| Compound | Symmetry | System | Functional | Remark | Result | measured |
|---|---|---|---|---|---|---|
| Pm-3m BaSnO3(110) on Pnma La2TiO5(100) | - | - | r2SCAN+rVV10 | - | W_sep 2.22 J m-2; smallest cross-interface atomic separation 2.11 Å; interface dipole potential 1.52 eV | - |
| Zn₃SSeTe | Imm2 | - | rev-vdW-DF2 | - | harmonic mean of the directional hole effective masses 0.209 m₀ | - |
| Li₂Cd₅O₅ (lithium cadmium oxide) | C2/m | - | DFT (r2SCAN) | - | B0 91 GPa | - |
| gallium vanadate (GaVO₄) | Cmcm | N substitutional on O, Wyckoff position 8g (0.23, 0.98, 0.25) | r2SCAN with HSE06 band edges | further charges may be stable | ZPL (e⁻ capture at q = 0) 2.47 eV; Franck-Condon shift dFC for capture of an electron by a center of charge 0 0.82 eV; mean phonon energy Eph for capture of an electron by the 0 charge state 74 meV; Huang–Rhys factor S (lower bound, electron capture, q = 0) 11.2; configuration-coordinate crossing-point barrier for electron capture by the 0 charge state 0.83 eV; peak emission energy Eem for electron capture at charge 0 (if radiative) 1.65 eV | - |
| HfTi₂TaN₄ (hafnium titanium tantalum nitride) | P3̄m1 | ISPIN = 1 | DFT (r2SCAN) | - | cell volume per atom 10.3 Å³ per atom | - |
| CsNaNbF₆ (cesium sodium niobium fluoride) | P3̄1c | - | DFT (r2SCAN) | - | electric field gradient (EFG) Vzz at fluorine nuclei 4.65 ×10²¹ V/m²; (Vxx − Vyy)/Vzz at the F site 0.71 | - |
| NiBaB₂O₅ | P1 | - | hybrid DFT (HSE06) | - | calculated energy band gap 4.33 eV | - |
| Sn₃TeSe₅ | R3 | (0001) plane strained biaxially by -0.75% | r2SCAN+rVV10 | - | lowest zone-center optical phonon frequency (negative if imaginary) 58.32 cm^-1 | - |
| K₂MgH₄ (potassium magnesium hydride) | I4/mmm | K on the Mg site, μi fixed by the host's decomposition phases | r2SCAN with HSE06 band edges | further charges may be stable | ΔHf (EF = E_VBM + Eg/2) 2.45 eV | - |
| PbBi7O8Cl8 | Pm | no spin | HSE06+D3 | - | E_f -1.29 eV per atom | - |
| La₂Pt₄AgSn₃ intermetallic | P4̄m2 | - | DFT (r2SCAN) | - | number of electrons in occupied 4d states per Ag atom 9.8; occupied Ag 4d band center relative to the Fermi level -4.77 eV; number of electrons in occupied 5s states per Sn atom 1.4; occupied Sn 5s band center relative to the Fermi level -7.96 eV; number of electrons in occupied 5p states per Sn atom 2.8; occupied Sn 5p band center relative to the Fermi level -3.32 eV | - |
| Zn₄B₆O₁₃ | I4̄3m | - | DFT (r2SCAN) | - | B0 201 GPa | bulk modulus 196 GPa (from ultrasonic elastic constants) |
| K₃SbTe₃ | P2₁3 | - | r2SCAN+rVV10 | - | E above hull 0.0 meV per atom; E_coh 2.80 eV per atom; ρ_calc 3.78 g/cm3; E_form (SOC) -0.927 eV per atom | - |
| BaIr₈Ga₆Bi₂ intermetallic | P4/mmm | - | DFT (r2SCAN) | - | E_f -0.40 eV per atom | - |
| Ca₂CrRe₂O₁₂ (calcium chromium rhenium oxide) | P2₁ | (100) facet, ISPIN = 1 | DFT (r2SCAN) | perhaps lowered by a distortion | specific surface energy 0.30 J m-2 | - |
| GaAl₂As₃ (gallium aluminum arsenide) | C222 | - | WC | - | E_f -0.40 eV per atom | - |
| ytterbium monotelluride (YbTe) | Fm3̄m | - | vdW-DF3-opt2 | - | zone-center TO phonon frequency 121 cm^-1 | zone-centre TO phonon 98 cm⁻¹ (IR) |
| Mn₂FeRh intermetallic | I4̄m2 | - | DFT (r2SCAN) | - | wavelength of the reflectance dip 490 nm; R at the reflectance dip 54 % | - |
| NbV₄Cr₅ intermetallic | P4/mmm | - | DFT (r2SCAN) | - | electric field gradient (EFG) Vzz at niobium nuclei -2.39 ×10²¹ V/m²; (Vxx − Vyy)/Vzz at the Nb site 0.00; magnitude of the Nb quadrupole coupling constant 18.5 MHz; max. NQR freq. (Nb) 3.08 MHz | - |
| NbMo₂B₄ (niobium molybdenum boride) | Immm | - | DFT (r2SCAN) | - | shear modulus 215 GPa; Young's modulus E 526 GPa; Poisson's coefficient ν 0.22; ρ_calc 7.92 g/cm3; bulk modulus of elasticity 315 GPa; universal anisotropy index A^U 0.14 | - |
| Pd₄Bi intermetallic | R3̄m | (202̄5) facet | DFT (r2SCAN) | - | specific surface energy 1.06 J m-2 | - |
| BaSnN₂ (barium tin nitride) | I4̄2d | - | rSCAN | - | cell volume per atom 18.5 Å³ per atom | - |
| SrEuAg₂Sb₂ (strontium europium silver antimonide) | P3̄m1 | - | r2SCAN+rVV10 | - | net magnetic moment μ 0.00 Bohr magnetons per atom | - |
| Bi₃O₄F | C2/c | - | DFT (r2SCAN) | - | electron effective mass m* 0.62 m₀ | - |